1. tetragonal NbSi4C5 (No. 119): PET-OMAD-S (machine-learned potential) lowest Γ-point phonon frequency excluding acoustic modes (imaginary reported as negative) 126.2 cm⁻¹, average linear thermal expansion coefficient at 300 K 1.801 ppm/K, overall Grueneisen parameter (T = 300 K) 0.489, isobaric heat capacity Cp at T = 300 K 151.7 J/(mol K), entropy at 298.15 K 123.1 J/(mol K)
2. hexagonal BaPdP (No. 194): PET-OMAD-S (machine-learned potential) lowest Γ-point phonon frequency excluding acoustic modes (imaginary reported as negative) 65.28 cm⁻¹, average linear thermal expansion coefficient at 300 K 19.90 ppm/K, CTE perpendicular to c at 300 K -7.980 ppm/K, CTE ∥ c at 300 K 75.67 ppm/K, overall Grueneisen parameter (T = 300 K) 2.553, isobaric heat capacity Cp at T = 300 K 74.64 J/(mol K)
3. PdSO4 (C2/c): PET-OMAD-S (machine-learned potential) lowest Γ-point phonon frequency excluding acoustic modes (imaginary reported as negative) 103.1 cm⁻¹, average linear thermal expansion coefficient at 300 K 4.508 ppm/K, overall Grueneisen parameter (T = 300 K) 0.192, isobaric heat capacity Cp at T = 300 K 98.88 J/(mol K), entropy at 298.15 K 107.70 J/(mol K)
4. tetragonal In2Al2PBi3 (No. 115): PET-OMAD-S (machine-learned potential) lowest Γ-point phonon frequency excluding acoustic modes (imaginary reported as negative) 32.42 cm⁻¹, average linear thermal expansion coefficient at 300 K 2.453 ppm/K, overall Grueneisen parameter (T = 300 K) 0.258, isobaric heat capacity Cp at T = 300 K 188.00 J/(mol K), entropy at 298.15 K 326.00 J/(mol K)
5. trigonal CaMg5As4 (No. 164): PBEsol lowest Γ-point phonon frequency excluding acoustic modes (imaginary reported as negative) 64.24 cm⁻¹, average linear thermal expansion coefficient at 300 K 15.35 ppm/K, overall Grueneisen parameter (T = 300 K) 1.440, isobaric heat capacity Cp at T = 300 K 236.3 J/(mol K), entropy at 298.15 K 318.4 J/(mol K)
6. orthorhombic Al2STe2 (No. 44): PBEsol lowest Γ-point phonon frequency excluding acoustic modes (imaginary reported as negative) 70.55 cm⁻¹, average ε∞ 7.082, average linear thermal expansion coefficient at 300 K 8.912 ppm/K, overall Grueneisen parameter (T = 300 K) 0.458, isobaric heat capacity Cp at T = 300 K 113.15 J/(mol K), entropy at 298.15 K 171.30 J/(mol K)
7. tetragonal ordered GaAs0.2Sb0.8 (No. 119): PET-OMAD-S (machine-learned potential) lowest Γ-point phonon frequency excluding acoustic modes (imaginary reported as negative) 44.33 cm⁻¹, average linear thermal expansion coefficient at 300 K 5.504 ppm/K, overall Grueneisen parameter (T = 300 K) 0.580, isobaric heat capacity Cp at T = 300 K 47.62 J/(mol K), entropy at 298.15 K 77.84 J/(mol K)
8. tetragonal In2SnSe (No. 122): r2SCAN lowest Γ-point phonon frequency excluding acoustic modes (imaginary reported as negative) 39.87 cm⁻¹, average linear thermal expansion coefficient at 300 K 7.304 ppm/K, overall Grueneisen parameter (T = 300 K) 0.731, isobaric heat capacity Cp at T = 300 K 97.20 J/(mol K), entropy at 298.15 K 178.36 J/(mol K)
9. rhombohedral LaInS2 (No. 166): PBEsol lowest Γ-point phonon frequency excluding acoustic modes (imaginary reported as negative) 48.48 cm⁻¹, average ε∞ 8.190, average linear thermal expansion coefficient at 300 K 18.72 ppm/K, overall Grueneisen parameter (T = 300 K) 1.705, isobaric heat capacity Cp at T = 300 K 98.56 J/(mol K), entropy at 298.15 K 168.00 J/(mol K)
10. cubic MgY3N (No. 221): r2SCAN lowest Γ-point phonon frequency excluding acoustic modes (imaginary reported as negative) 117.5 cm⁻¹, average linear thermal expansion coefficient at 300 K 8.707 ppm/K, overall Grueneisen parameter (T = 300 K) 1.181, isobaric heat capacity Cp at T = 300 K 118.50 J/(mol K), entropy at 298.15 K 158.30 J/(mol K)
11. cubic ZrTaMo2 (No. 225): PBEsol lowest Γ-point phonon frequency excluding acoustic modes (imaginary reported as negative) 176.0 cm⁻¹, average linear thermal expansion coefficient at 300 K 6.829 ppm/K, overall Grueneisen parameter (T = 300 K) 1.746, isobaric heat capacity Cp at T = 300 K 98.88 J/(mol K), entropy at 298.15 K 137.24 J/(mol K)
12. tetragonal W3Ta (No. 123): PET-OMAD-S (machine-learned potential) lowest Γ-point phonon frequency excluding acoustic modes (imaginary reported as negative) 137.6 cm⁻¹, average linear thermal expansion coefficient at 300 K 5.123 ppm/K, overall Grueneisen parameter (T = 300 K) 1.663, isobaric heat capacity Cp at T = 300 K 96.04 J/(mol K), entropy at 298.15 K 136.92 J/(mol K)
13. cubic Ba2TiTaO6 (No. 225): PBEsol lowest Γ-point phonon frequency excluding acoustic modes (imaginary reported as negative) 123.2 cm⁻¹, average linear thermal expansion coefficient at 300 K 7.767 ppm/K, overall Grueneisen parameter (T = 300 K) 1.628, isobaric heat capacity Cp at T = 300 K 206.5 J/(mol K), entropy at 298.15 K 218.1 J/(mol K)
14. monoclinic Sn2HfSiO8 (No. 12): r2SCAN lowest Γ-point phonon frequency excluding acoustic modes (imaginary reported as negative) 78.38 cm⁻¹, average linear thermal expansion coefficient at 300 K 3.222 ppm/K, overall Grueneisen parameter (T = 300 K) 0.808, isobaric heat capacity Cp at T = 300 K 213.0 J/(mol K), entropy at 298.15 K 193.2 J/(mol K)
15. Ba2ScTiO6 (Fm-3m): PBEsol lowest Γ-point phonon frequency excluding acoustic modes (imaginary reported as negative) 116.2 cm⁻¹, average linear thermal expansion coefficient at 300 K 9.606 ppm/K, overall Grueneisen parameter (T = 300 K) 1.637, isobaric heat capacity Cp at T = 300 K 217.9 J/(mol K), entropy at 298.15 K 241.6 J/(mol K)
16. PtIrSi (F-43m): PET-OMAD-S (machine-learned potential) lowest Γ-point phonon frequency excluding acoustic modes (imaginary reported as negative) 185.6 cm⁻¹, average linear thermal expansion coefficient at 300 K 7.843 ppm/K, overall Grueneisen parameter (T = 300 K) 2.265, isobaric heat capacity Cp at T = 300 K 68.37 J/(mol K), entropy at 298.15 K 89.25 J/(mol K)
17. β-beryllium oxide (BeO): r2SCAN lowest Γ-point phonon frequency excluding acoustic modes (imaginary reported as negative) 186.8 cm⁻¹, CTE perpendicular to c at 300 K 5.096 ppm/K, CTE ∥ c at 300 K 3.359 ppm/K, isobaric heat capacity Cp at T = 300 K 26.16 J/(mol K), entropy at 298.15 K 14.470 J/(mol K) [expt.: BeO (P63mc): linear thermal expansion coefficient = 7.8 10⁻⁶/K (in the basal plane, 301 to 747 K), linear thermal expansion coefficient = 6.3 10⁻⁶/K (along c, 301 to 525 K), heat capacity = 26.2 J/(mol K) (298 K), standard entropy = 14 J/(mol K) (298.15 K, evaluated compilation)]
18. orthorhombic ordered In0.5Ga0.5P0.5As0.5 (No. 25): PET-OMAD-S (machine-learned potential) lowest Γ-point phonon frequency excluding acoustic modes (imaginary reported as negative) 65.55 cm⁻¹, average linear thermal expansion coefficient at 300 K 4.872 ppm/K, overall Grueneisen parameter (T = 300 K) 0.590, isobaric heat capacity Cp at T = 300 K 46.14 J/(mol K), entropy at 298.15 K 67.02 J/(mol K)
19. tetragonal ordered BaS0.25Se0.75 (No. 123): PET-OMAD-S (machine-learned potential) lowest Γ-point phonon frequency excluding acoustic modes (imaginary reported as negative) 36.25 cm⁻¹, average linear thermal expansion coefficient at 300 K 14.75 ppm/K, CTE perpendicular to c at 300 K 15.57 ppm/K, CTE ∥ c at 300 K 13.09 ppm/K, overall Grueneisen parameter (T = 300 K) 1.489, isobaric heat capacity Cp at T = 300 K 49.80 J/(mol K)
20. orthorhombic HfPtSi (No. 62): r2SCAN lowest Γ-point phonon frequency excluding acoustic modes (imaginary reported as negative) 74.47 cm⁻¹, average linear thermal expansion coefficient at 300 K 7.802 ppm/K, overall Grueneisen parameter (T = 300 K) 2.066, isobaric heat capacity Cp at T = 300 K 69.06 J/(mol K), entropy at 298.15 K 94.65 J/(mol K)
21. cubic Ba2ZrPtO6 (No. 225): r2SCAN lowest Γ-point phonon frequency excluding acoustic modes (imaginary reported as negative) 117.9 cm⁻¹, average linear thermal expansion coefficient at 300 K 6.886 ppm/K, overall Grueneisen parameter (T = 300 K) 1.494, isobaric heat capacity Cp at T = 300 K 203.6 J/(mol K), entropy at 298.15 K 228.6 J/(mol K)
22. ScSi (Pnma): PET-OMAD-S (machine-learned potential) lowest Γ-point phonon frequency excluding acoustic modes (imaginary reported as negative) 152.0 cm⁻¹, average linear thermal expansion coefficient at 300 K 11.65 ppm/K, overall Grueneisen parameter (T = 300 K) 1.735, isobaric heat capacity Cp at T = 300 K 44.30 J/(mol K), entropy at 298.15 K 44.78 J/(mol K) [expt.: ScSi (Cmcm): linear thermal expansion coefficient = 9.4 10⁻⁶/K (293 to 853 K)]
23. Mg2HfO4 (C2/m): PET-OMAD-S (machine-learned potential) lowest Γ-point phonon frequency excluding acoustic modes (imaginary reported as negative) 133.4 cm⁻¹, average linear thermal expansion coefficient at 300 K 7.747 ppm/K, overall Grueneisen parameter (T = 300 K) 1.278, isobaric heat capacity Cp at T = 300 K 133.07 J/(mol K), entropy at 298.15 K 125.86 J/(mol K)
24. rhombohedral scandium(III) selenide (Sc2Se3) (No. 167): PET-OMAD-S (machine-learned potential) lowest Γ-point phonon frequency excluding acoustic modes (imaginary reported as negative) 74.06 cm⁻¹, average linear thermal expansion coefficient at 300 K 10.31 ppm/K, overall Grueneisen parameter (T = 300 K) 1.244, isobaric heat capacity Cp at T = 300 K 119.60 J/(mol K), entropy at 298.15 K 176.75 J/(mol K)